Calculated properties

tetragonal Ag<sub>3</sub>Pd<sub>12</sub>Mg in P4/mmm
functional: r2SCAN
formation energy relative to the convex hull: 19 meV/atom
E<sub>coh</sub>: 3.86 eV atom⁻¹
total DOS at the Fermi energy: 1.06 per eV per atom
band-structure Sommerfeld coefficient γ<sub>band</sub>: 40.0 mJ/(mol K²)
density: 10.98 g/cm³

hexagonal Co<sub>5</sub>Nb in P-62m
functional: PBEsol+DMFT
electronic specific heat coefficient C<sub>el</sub>/T: 45.588 mJ/(mol K²)

rhombohedral Ir<sub>3</sub>S<sub>8</sub> in R-3
functional: PBEsol
lowest zone-center optical phonon frequency (negative if imaginary): 91.86 cm^-1
isotropically averaged linear thermal expansion coefficient (TEC) at 300 K: 5.475 ppm/K
mode-averaged Grüneisen parameter at T = 300 K: 0.894
heat capacity at 300 K under constant pressure: 239.0 J/(mol K)
entropy at 298.15 K: 260.6 J/(mol K)

orthorhombic Ti<sub>2</sub>ZrGe in Cmcm
functional: r2SCAN, harmonic
first phonon band gap edge ratio from r2SCAN (upper/lower, 1 when there is no gap): 1
ZPVE (r²SCAN): 35.1 meV/atom
phonon entropy at 298 K calculated with r2SCAN: 116.8 J/(mol K)

monoclinic RhSbS<sub>4</sub> in C2/m
functional: r2SCAN+rVV10
Cv (T = 50 K): 21.6 J/(mol K)
Cv (T = 100 K): 63.6 J/(mol K)
Cv (T = 200 K): 115.2 J/(mol K)
Cv (T = 298 K): 132.0 J/(mol K)
Cv (T = 600 K): 145.2 J/(mol K)
Cv (T = 1000 K): 148.2 J/(mol K)

rhombohedral Ga<sub>2</sub>Co<sub>4</sub>FeMn in R-3m
functional: r2SCAN
formation energy relative to the convex hull: 0.0 meV/atom
E<sub>coh</sub>: 4.30 eV atom⁻¹
total DOS at the Fermi energy: 0.58 per eV per atom
band-structure Sommerfeld coefficient γ<sub>band</sub>: 10.96 mJ/(mol K²)
density: 8.82 g/cm³

tetragonal BiNiNO in P4/nmm
functional: PBEsol+DMFT
electronic specific heat coefficient C<sub>el</sub>/T: 2.000 mJ/(mol K²)

monoclinic Zr<sub>2</sub>Sc in C2/m
functional: r2SCAN
formation energy relative to the convex hull: 18 meV/atom
E<sub>coh</sub>: 5.13 eV atom⁻¹
total DOS at the Fermi energy: 0.99 per eV per atom
band-structure Sommerfeld coefficient γ<sub>band</sub>: 6.99 mJ/(mol K²)
density: 5.31 g/cm³

MgHfGa2 in P4/mmm
functional: r2SCAN
entropy at 298.15 K: 134.32 J/(mol K)

orthorhombic MnSrO<sub>2</sub>I in Cmcm
functional: r2SCAN+U
Cv (T = 50 K): 35.5 J/(mol K)
Cv (T = 100 K): 63.0 J/(mol K)
Cv (T = 200 K): 90.5 J/(mol K)
Cv (T = 298 K): 104.5 J/(mol K)
Cv (T = 600 K): 118.5 J/(mol K)
Cv (T = 1000 K): 122.5 J/(mol K)

monoclinic TaLa<sub>2</sub>S<sub>6</sub> in P2<sub>1</sub>/c
functional: r2SCAN
formation energy relative to the convex hull: 78 meV/atom
E<sub>coh</sub>: 5.48 eV atom⁻¹
total DOS at the Fermi energy: 0.48 per eV per atom
band-structure Sommerfeld coefficient γ<sub>band</sub>: 10.17 mJ/(mol K²)
density: 5.13 g/cm³
E<sub>form</sub> (SOC): -1.756 eV atom⁻¹

rhombohedral CuRhBa<sub>2</sub> in R3m
functional: r2SCAN+rVV10
formation energy relative to the convex hull: 0.0 meV/atom
E<sub>coh</sub>: 3.77 eV atom⁻¹
total DOS at the Fermi energy: 0.33 per eV per atom
band-structure Sommerfeld coefficient γ<sub>band</sub>: 3.16 mJ/(mol K²)
density: 5.31 g/cm³

triclinic Mo<sub>6</sub>LiNa<sub>3</sub>Se<sub>8</sub> in P-1
functional: r2SCAN, harmonic, at constant volume
r²SCAN-calculated harmonic lattice heat capacity C<sub>v</sub> at 298 K: 416 J/(mol K)

hexagonal KAs<sub>4</sub>O<sub>6</sub>N<sub>3</sub> in P6/mmm
functional: r2SCAN
Cv (T = 50 K): 78 J/(mol K)
Cv (T = 100 K): 146 J/(mol K)
Cv (T = 200 K): 217 J/(mol K)
Cv (T = 298 K): 259 J/(mol K)
Cv (T = 600 K): 314 J/(mol K)
Cv (T = 1000 K): 333 J/(mol K)

VB2 in R-3m
functional: PBEsol+DMFT
electronic specific heat coefficient C<sub>el</sub>/T: 4.413 mJ/(mol K²)
experimental value: VB2 (P6/mmm): Sommerfeld coefficient 4.83 mJ/(mol K²)

TaNiGa in Cmcm
functional: PBEsol+DMFT
electronic specific heat coefficient C<sub>el</sub>/T: 3.177 mJ/(mol K²)

Y3AlN in Pm-3m
functional: r2SCAN
lowest zone-center optical phonon frequency (negative if imaginary): 142.8 cm^-1
isotropically averaged linear thermal expansion coefficient (TEC) at 300 K: 8.029 ppm/K
mode-averaged Grüneisen parameter at T = 300 K: 1.294
heat capacity at 300 K under constant pressure: 114.90 J/(mol K)
entropy at 298.15 K: 146.90 J/(mol K)

trigonal ordered Mg<sub>0.125</sub>Zn<sub>0.875</sub>O in P3m1
functional: r2SCAN
phonon contribution to the entropy (T = 50 K): 3.2 J/(mol K)
phonon contribution to the entropy (T = 100 K): 11.4 J/(mol K)
phonon contribution to the entropy (T = 200 K): 28.0 J/(mol K)
phonon contribution to the entropy (T = 298 K): 42.2 J/(mol K)
phonon contribution to the entropy (T = 600 K): 72.8 J/(mol K)
phonon contribution to the entropy (T = 1000 K): 97.2 J/(mol K)

trigonal Ga<sub>3</sub>AsSb<sub>2</sub> in P3m1
functional: r2SCAN
entropy at 298.15 K: 215.88 J/(mol K)

monoclinic Ga<sub>2</sub>NaI<sub>8</sub> in C2/m
functional: r2SCAN+rVV10
formation energy relative to the convex hull: 61 meV/atom
E<sub>coh</sub>: 2.33 eV atom⁻¹
total DOS at the Fermi energy: 0.36 per eV per atom
band-structure Sommerfeld coefficient γ<sub>band</sub>: 9.3 mJ/(mol K²)
density: 4.46 g/cm³
E<sub>form</sub> (SOC): -0.613 eV atom⁻¹

BiAl₈Ga₇Sb₁₆ in P1
functional: r2SCAN, harmonic
first phonon band gap edge ratio from r2SCAN (upper/lower, 1 when there is no gap): 1.2
ZPVE (r²SCAN): 30.8 meV/atom
phonon entropy at 298 K calculated with r2SCAN: 1165 J/(mol K)

hexagonal Ti<sub>2</sub>Hf in P-6m2
functional: PBEsol+DMFT
electronic specific heat coefficient C<sub>el</sub>/T: 8.676 mJ/(mol K²)

orthorhombic PdTe in Cmcm
functional: PBEsol+DMFT
electronic specific heat coefficient C<sub>el</sub>/T: 2.448 mJ/(mol K²)
experimental value: PdTe (P63/mmc): Sommerfeld coefficient 6.3 mJ/(mol K²) (below 10 K, from the heat capacity, on a polycrystal)

cubic CaH<sub>2</sub> in Fm-3m
functional: PET-OMAD-S (machine-learned potential)
lowest zone-center optical phonon frequency (negative if imaginary): 724.0 cm^-1
isotropically averaged linear thermal expansion coefficient (TEC) at 300 K: 16.81 ppm/K
mode-averaged Grüneisen parameter at T = 300 K: 1.384
heat capacity at 300 K under constant pressure: 39.00 J/(mol K)
entropy at 298.15 K: 36.03 J/(mol K)
experimental value: CaH2 (Pnma): heat capacity 41 J/(mol K) (298.15 K), standard entropy 41.4 J/(mol K) (298.15 K, assessed standard value)